Compound  Symmetry  Case  Theory  Remark  Result  expt.
trigonal SrAl2Si2  P-3m1, No. 164  -  r2SCAN+rVV10  -  mean atomic volume 22.5 Å³/atom  -
trigonal Po2TeO6  P-3m1, No. 164  -  r2SCAN  -  theoretical electronic band gap 1.54 eV  -
LiMnAuTe2  P3m1  -  r2SCAN+rVV10  -  ρ 7.11 g/cm³; decomposition energy (negative if stable) 74 meV/atom; cohesive energy of the solid 3.30 eV atom⁻¹  -
cubic WRu2In  Fm-3m, No. 225  -  PBEsol  -  ΔH_f 0.15 eV atom⁻¹  -
GaP, doped with 10^16.9 cm⁻³ Mg, grown at 800 °C with anion share 0.5  -  -  Ours   (r2SCAN)  -  log10 hole carrier concentration (cm-3) 16.88; acceptor energy level 0.0392 eV; supersaturation expressed as a chemical potential difference -0.646 eV  -
orthorhombic CuSnVS4  Imma, No. 74  double counting: fixed, kelvin: 600  PBEsol+DMFT at 600 K with a fixed double counting  -  magnetic-ion contribution to the states at the poorer edge of the DMFT gap (0 if there is no gap or a wide band sets it) 0.0 %  -
rhombohedral NbSiC2  R3m, No. 160  -  PBEsol  -  bulk modulus 201 GPa  -
orthorhombic RbXeF5  Cmcm, No. 63  -  HSE06  -  theoretical electronic band gap 5.39 eV  -
quartz-type GaPO4  -  -  r2SCAN  -  magnetic moment 0.00 μB/atom  -
α-Cr2O3  -  -  r2SCAN+rVV10  -  theoretical E_g (direct) 2.63 eV  Cr2O3 (corundum, R-3c): smallest direct gap 3.2 eV (film, 300 K, UV-Vis-IR absorption)
trigonal Sn4S4Te3Se  P3m1, No. 156  ultrathin sheet, layer number N = 1  PBE+D3(BJ)  -  cleaving energy 0.39 J m⁻²  -
hexagonal Co7Pt  P-6m2, No. 187  -  r2SCAN  -  maximum local moment m_max 1.99 Bohr magnetons; μ_0M 1.68 T; magnitude of the spin polarisation P at the Fermi energy 64 %; E(lowest non-FM order) − E(FM) 137 meV per magnetic atom  -
B2 ScRu  Pm-3m  -  r2SCAN  -  rigidity modulus 57 GPa; Young modulus 153 GPa  Young's modulus 155 GPa (B2)
tetragonal Eu2Rh11H6  P4/mmm, No. 123  -  r2SCAN  -  ΔH_f -0.21 eV atom⁻¹  -
CsLuZnSe3  Cmcm  -  DD-r2SCANH with spin-orbit coupling  -  theoretical electronic band gap 3.74 eV  -
monoclinic ZrSnS2Se2  Pm, No. 6  ultrathin sheet, 2-layer  LDA  doubtful  vacuum work function 6.28 eV  -
2H-SiC  P63mc  +0.5% biaxial strain in the (10-10) plane  r2SCAN+rVV10  -  theoretical electronic band gap 2.57 eV  unstrained SiC (P63mc): band gap 3.33 eV (optical)
orthorhombic Li2Bi2SO3  Imm2, No. 44  -  r2SCAN+D3(BJ)  -  theoretical electronic band gap 1.65 eV  -
orthorhombic Ca2CoO4  Pnma, No. 62  -  r2SCAN+U  -  mean atomic volume 14.4 Å³/atom  -
thortveitite-type Sc2Ge2O7  C2/m  -  r2SCAN  -  position of the strongest infrared absorption line in the range 770 to 1250 cm⁻¹ 1032 cm⁻¹; intensity of the strongest IR band in the 770–1250 cm⁻¹ region relative to the total IR intensity at all frequencies 7 %; IR intensity of the strongest mode between 770 and 1250 cm⁻¹ 692 km/mol per formula unit; ΣI_IR/V (770–1250 cm⁻¹) 5.05 km/mol per Å³  -
Li2AuGa  F-43m  -  r2SCAN  -  mean atomic volume 14.9 Å³/atom  volume 14.81 Å³/atom (diffraction)
2H-ZnSe  -  at a pressure of 0.5 GPa  PBEsol  -  min. optical phonon freq. at Γ (imag. as negative) 53.02 cm⁻¹; average κ_L at 300 K 16.54 W/(m·K); κ_lat ⊥ c at 300 K 16.21 W/(m·K); c-axis phonon thermal conductivity κ_ph at T = 300 K 17.20 W/(m·K); isotopically pure lattice thermal conductivity κ_pure at 300 K, averaged over x, y and z 17.27 W/(m·K)  ZnSe (F-43m) at ambient pressure: thermal conductivity 19 W/(m K) (300 K), thermal conductivity 0.19 W/(cm K), or 19 W/(m K) (298 K); ZnSe (sphalerite, F-43m) at ambient pressure: thermal conductivity 19 W/(m K)
orthorhombic MgBe2H6  F222, No. 22  -  HSE06  -  theoretical E_g (direct) 6.41 eV; ρ 0.73 g/cm³; decomposition energy (negative if stable) 39 meV/atom  -
monoclinic Li2BiInS4  C2/c, No. 15  -  r2SCAN  -  ρ 4.77 g/cm³; decomposition energy (negative if stable) 47 meV/atom; cohesive energy of the solid 3.40 eV atom⁻¹  -